[r2SCAN meta-GGA] Zn₂In₂F₇ (C2/m): C_abs/V of a small sphere in water (400–700 nm) = 3.6 μm²/μm³, C_abs/V of a small sphere in water (700–1350 nm) = 15 μm²/μm³
[LDA+SOC] CaYAsS (R3m): theoretical E_gap = 0.20 eV
[r2SCAN+rVV10] BaSb2Te4 (C2/m): magnetic moment per atom = 0.00 Bohr magnetons per atom
[r2SCAN with HSE06 band edges] 10H-zinc monosulfide, V_{Zn}, site 2b at 1/3 2/3 0.1: unpaired electron count at charge +2 = 0.00, unpaired electron count at charge -1 = 1, unpaired electron count at charge -2 = 0.00
[r2SCAN meta-GGA] LaSnSiSb (Pmmm): mass density = 6.624 g/cm³, avg. NN distance r_NN = 3.237 Å, mean bond length at the Sn site for 12-fold coordination = 3.311 Å, mean bond length at the Si site for 12-fold coordination = 3.311 Å
[r2SCAN with spin–orbit coupling] Sr₃ScIrO₆ (R-3c), CB electrons: (S²σ/τ)_max at T = 300 K = 11 ×10¹⁰ W/(m K² s), (S²σ/τ)_max at T = 600 K = 18 ×10¹⁰ W/(m K² s), (S²σ/τ)_max at T = 900 K = 21 ×10¹⁰ W/(m K² s)
[r2SCAN meta-GGA] InMoSbO6 (P42nm): mean Bader atomic volume of indium = 11.3 Å^3, mean Bader atomic volume of molybdenum = 10.7 Å^3, mean Bader atomic volume of antimony = 9.3 Å^3, mean Bader atomic volume of oxygen = 12.8 Å^3
[r2SCAN+rVV10] C₆H₁₄CuN₈O₁₀ (P-1): energy above the ground-state hull = 287 meV per atom, cohesive energy of the solid = 4.35 eV per atom, mass density = 1.99 g/cm³
[r2SCAN meta-GGA] ordered SrAu₂Sn₀.₅Ge₁.₅ (P-4m2): mass density = 9.64 g/cm³
[HSEsol] ordered Hg₀.₇₅Zn₀.₂₅Te (Pc): theoretical E_gap = 0.26 eV
[QSGW] ordered Ge₀.₅Si₀.₅O₂ (I4₁md), -3% biaxial strain in the (001) plane: theoretical E_gap = 7.70 eV
[r2SCAN+U] K₃Cr₃TiO₈ (R-3m): VB1–VB2 splitting in the spin channel of the VBM = 0.05 eV
[HSE06 hybrid DFT] Tl₂UO₆ (P321): theoretical direct band gap = 2.68 eV
[HISS+SOC] MgCN₂ (magnesium carbodiimide), (11-20)-oriented film, about 8 Å thick, with Zn for the outermost Mg: theoretical E_g (direct) = 5.159 eV
[HSE06 hybrid DFT] Mn₂BrF₃ (P-3m1): max. abs. magnetic moment per Mn atom (within atomic spheres) = 4.33 μB
[r2SCAN+D3(BJ)] Li₃LaAs₂ (P-3m1): theoretical E_g (direct) = 1.167 eV
[r2SCAN meta-GGA] Zn₃Al₁₃ (Amm2) (remark: metallic, and in good metals electrons carry most of the heat): Pugh ratio (K/G) = 2.25, longitudinal acoustic velocity = 6.33 km/s, v_t = 3.34 km/s, Debye velocity = 3.74 km/s, characteristic Debye temperature Θ = 444 K, theoretical minimum κ_L = 1.2 W m⁻¹ K⁻¹
[r2SCAN meta-GGA] LiNbO₂ (lithium niobite) (R3m): static dielectric constant = 14.8
[r2SCAN with HSE06 band edges] Sr2Pt(OH)8 (P21/c), Li on Sr's site, in the growth that favours it most (remark: further charges may be stable): ΔE_f(q = 0) with the Fermi energy at the VBM = 1.65 eV, ΔE_f(q = -1) with the Fermi energy at the VBM = 3.15 eV
[r2SCAN+rVV10] tetragonal TiSb₂(112)/wurtzite-derived Mg₂PN₃(100): shortest interatomic distance across the interface = 2.17 Å, dipole-induced potential shift at the interface = 2.57 eV
[r2SCAN meta-GGA] TiNi₂Ga₅ (I4/mmm): Ni–Ga nearest-neighbor distance = 2.41 Å, Ti–Ga nearest-neighbor distance = 2.75 Å
[r2SCAN meta-GGA] CaAuIn6 (P4/mmm): unscreened free-carrier plasma energy ħω_p = 5.08 eV, smallest principal Drude plasma energy ħω_p = 4.44 eV, energy of the lowest plasmon mode = 10.90 eV, plasmonic quality factor −ε_1/ε_2 at 633 nm = 0.40, solar absorptance of an opaque sample = 31 %, daylight transmittance of a 10 nm film = 13 %
[r2SCAN+rVV10] PbZrO₃ (lead(II) zirconate) (R-3), (0001) surface plane: E_surf = 0.18 J/m²
[r2SCAN+D3(BJ)] C₄H₅N₃O₂ (P1): V/N = 9.3 A^3/atom; vs observed: volume 9.69 Å³/atom (105 K, diffraction)
[r2SCAN meta-GGA] CaRhPdGa₂ (I-4m2): ρλ figure of merit along the worst transport axis = 16.7 ×10⁻¹⁶ Ω m²
[HSE06 hybrid DFT] Sr3Cu2Sc2O5S2 (I4/mmm): V/N = 15.4 A^3/atom; vs observed: volume 15.42 Å³/atom (diffraction)
[r2SCAN meta-GGA] Ti₄GaGe₇ (I-4m2): unscreened free-carrier plasma energy ħω_p = 2.45 eV, smallest principal Drude plasma energy ħω_p = 1.53 eV, energy of the lowest plasmon mode = 18.05 eV, solar absorptance of an opaque sample = 44 %, daylight transmittance of a 10 nm film = 15 %, energy width ΔE of the hyperbolic window = 0.00 eV
[OFR2] Cu4Fe3Ni (P-4m2): N(E) within ~0.2 eV of E_F = 0.579 states/eV per atom, spin polarization near the Fermi level = -43.86 %, largest single-site spin moment (m_max) = 2.720 μB
[r2SCAN+rVV10] PtTe₂ monolayer/NiAl(110) interface: work of adhesion W_adh for rigid separation = 1.08 J/m², interface distance d = 2.55 Å, contact work function = 4.91 eV, vacuum level change (sheet-covered minus bare surface) = -0.308 eV
[r2SCAN+rVV10] CrGeTe₆ (C2/m): g(E_F) = 0.32 per eV per atom
[r2SCAN meta-GGA] Li₄InOsO₆ (C2): mean Bader atomic volume of lithium = 3.1 Å^3, mean Bader atomic volume of indium = 11.2 Å^3, mean Bader atomic volume of osmium = 10.6 Å^3, mean Bader atomic volume of oxygen = 13.9 Å^3
[SCAN] RbScO₂ (I-42d), on the lattice of RbAlO2: theoretical E_gap = 4.98 eV